First-principles data

Calculations on ZnCoRhO4 (Imma, No. 74) with r2SCAN+U yield an energy above the convex hull of 9 meV atom⁻¹ and a ρ of 6.77 g cm⁻³.

Calculations on RbLiMo3O10 (Pnma, No. 62) with r²SCAN yield an E(VB) − E(VB−1) of 0.00 eV.

Calculations on Sr2MnZrS5 (Cmc21, No. 36) with r²SCAN yield a hole effective mass along c of 3.0 mₑ, a b-axis hole effective mass of 5.5 mₑ and a hole effective mass along [100] of 16 mₑ.

Calculations on ordered Mg0.25Zn0.75O (P-4m2, No. 115) with HSE yield a calculated E_gap of 2.93 eV. Experimentally, Mg0.25Zn0.75O (alloy, wurtzite, P63mc) has a band gap of 3.8 eV (film, 300 K, optical absorption).

With DD-RSH-CAM, we obtain for Te_Zn in ordered Cd0.5Zn0.5Te (Cm, No. 8) (Wyckoff site 2a, x = 0.49, y = 0, z = 0.49) a double donor level (2+/+) above Ev of 0.29 eV, a double donor level (2+/+) below Ec of 1.97 eV, a donor level (+/0) above Ev of 0.59 eV, a donor level (+/0) below Ec of 1.66 eV, an acceptor level (0/-) above Ev of 1.42 eV and an acceptor level (0/-) below Ec of 0.84 eV.

Calculations on MgIn2SnN4 (Pmn21) with r²SCAN yield a shear modulus μ of 61 GPa and a Young's modulus (Y) of 160 GPa.

Calculations on the interface between Ta (110) and fluorite-type CaF2 (111) with r2SCAN+rVV10 (remark: this method failed a lab check: a work of adhesion's change between two substrates) yield a work of separation of 0.590 J m⁻², a W_adh (upper limit 2 × metal surface energy) of 0.590 J m⁻² and a wetting angle θ of 143 deg.

Calculations on LaCo2GeP (I4mm, No. 107) with HSE yield a calculated E_gap of 0.00 eV.